{"compound": "Co1 Ga1 Ni6", "space_group": "P-6m2, hexagonal", "method": "PBEsol", "calculated band gap [eV]": 0.00}
{"compound": "F4 Fe1 Sn1", "space_group": "P-1, triclinic", "method": "r²SCAN+U", "distance to the next valence band of its spin [eV]": 0.06}
{"compound": "Na5 Se4 Tl1", "space_group": "P2_1/m, monoclinic", "method": "r²SCAN+rVV10", "electrons per atom (filled shells, Tl 6s)": 1.2, "band centre from the valence band top (filled shells, Tl 6s) [eV]": -6.02, "electrons per atom (filled shells, Tl 6p)": 1.6, "electrons per atom (filled shells, Se 4p)": 5.0, "band centre from the valence band top (filled shells, Se 4p) [eV]": -1.23}
{"compound": "C2 K1 O6 Sc1", "space_group": "R-3, rhombohedral", "method": "r2SCAN", "electron effective mass [m_e]": 1.30}
{"compound": "Ag1 Cu4 Zr1", "space_group": "F-43m, cubic", "method": "PBEsol", "lowest optical phonon at the zone centre (negative if imaginary) [cm⁻¹]": 116.1}
{"compound": "Br3 Cl1 I3 Nb3 S1", "space_group": "P3m1, trigonal", "method": "r²SCAN+rVV10", "field gradient Vzz (Nb) [×10²¹ V/m²]": -8.28, "field gradient's asymmetry (Nb)": 0.01, "quadrupole coupling size (Nb) [MHz]": 64.1, "highest NQR line (Nb) [MHz]": 10.7, "field gradient Vzz (S) [×10²¹ V/m²]": -2.77, "field gradient's asymmetry (S)": 0.00}
{"compound": "RbBa2US5", "space_group": "Immm", "method": "r²SCAN+rVV10", "electron mass (along a) [m_e]": 3.4, "electron mass (along c) [m_e]": 4.6, "electron mass (along b) [m_e]": 7.0}
{"compound": "Ni1 Pt1 Ru2", "space_group": "Pmma, orthorhombic", "method": "r2SCAN", "states at the Fermi level [per eV per atom]": 0.96}
{"compound": "Al2 Ca1 O6 Si1", "space_group": "P2_1/c, monoclinic", "method": "HSE06", "calculated least direct gap [eV]": 6.28, "calculated band gap with spin-orbit coupling [eV]": 6.28}
{"compound": "CaTeO3", "space_group": "P21", "method": "r2SCAN", "electronic permittivity": 3.28, "ionic permittivity": 6.09, "refractive index": 1.81, "birefringence": 0.071, "reflectance below the gap": 0.083, "electronic polarisability [Å³ per formula unit]": 8.86}
{"compound": "AgInxGa1−xTe2 (x = 0.35)", "space_group": "I-42d, tetragonal", "system": "random solid solution", "method": "r²SCAN+rVV10", "volume [Å³/atom]": 31.3}
{"compound": "monoclinic tungsten violet oxide", "experimental value": "volume 13.16 Å³/atom (diffraction)", "method": "r²SCAN+U", "volume [Å³/atom]": 13.2}
{"compound": "Au5 Ca6 Ge1", "space_group": "Cmmm, orthorhombic", "method": "r2SCAN", "resistivity times mean free path along worst axis [×10⁻¹⁶ Ω m²]": 17.8}
{"compound": "P2 Ta2 V3", "space_group": "C2/m, monoclinic", "method": "r2SCAN", "elastic constant (C11) [GPa]": 321, "elastic constant (C12) [GPa]": 166, "elastic constant (C13) [GPa]": 197, "elastic constant (C22) [GPa]": 330, "elastic constant (C23) [GPa]": 196, "elastic constant (C33) [GPa]": 284}
{"compound": "1T-TiS2", "space_group": "P-3m1", "method": "r²SCAN+rVV10", "nearest neighbours (Ti–S) [Å]": 2.42}
{"compound": "Al1 Ga14 Sn1", "space_group": "P4/mmm, tetragonal", "method": "r2SCAN", "states at Fermi level with spin-orbit coupling [per eV per atom]": 0.40}
{"compound": "Cs2 Ge2 Hg3 S8", "space_group": "P-1, triclinic", "method": "r²SCAN+rVV10", "bulk over shear modulus": 2.18, "longitudinal sound speed [km/s]": 2.56, "transverse sound speed [km/s]": 1.37, "mean sound speed [km/s]": 1.53, "Debye temperature [K]": 150, "minimum lattice thermal conductivity [W/(m K)]": 0.32}
{"compound": "As1 Ge1 P1 Zn1", "space_group": "R3m, rhombohedral", "method": "r2SCAN", "remark": "without LO-TO splitting", "highest zone-center phonon [cm-1]": 380}
{"compound": "Ba4 Mn1 O12 Pa3", "space_group": "Im-3m, cubic", "method": "r2SCAN", "interband ε2 (0.5 eV)": 0.00, "interband ε2 (0.75 eV)": 0.02, "interband ε2 (1 eV)": 0.29, "interband ε2 (1.25 eV)": 0.03, "interband ε2 (1.5 eV)": 0.06, "interband ε2 (2 eV)": 0.10}
{"compound": "C4H12N2O6V2", "space_group": "P2_1/c, monoclinic", "system": "(1 0 1)-oriented surface, terminated by half a plane of O2H2, with H (out of VCNH), H (out of COH3), COH2 (out of COH3), VCN (out of VCNH), half a plane of O2H2 and O2H2 beneath", "method": "r²SCAN+U+rVV10", "outer atoms move out from slab middle (H) [Å]": 0.24, "outer atoms move out from slab middle (O) [Å]": -0.11}
{"compound": "Ge3 In1 Ir4 Sr2", "space_group": "P-4m2, tetragonal", "method": "r2SCAN", "states at the Fermi level [per eV per atom]": 0.40}
{"compound": "Cs3KRb2S6", "space_group": "Imm2", "method": "B1WC", "calculated band gap [eV]": 2.96}
{"compound": "Ba3Ga2Al3", "space_group": "P63/mmc", "system": "(10-11) surface, ending in half a plane of Ba over Ba and Al", "method": "r2SCAN", "outer atoms move out from slab middle (Ba) [Å]": -0.35}
{"compound": "Ir5Zn2SiB2", "space_group": "P4/mbm", "method": "r2SCAN", "colour CIELAB (L*)": 74, "colour CIELAB (a*)": -1, "colour CIELAB (b*)": 4, "colour CIELAB (C*)": 4}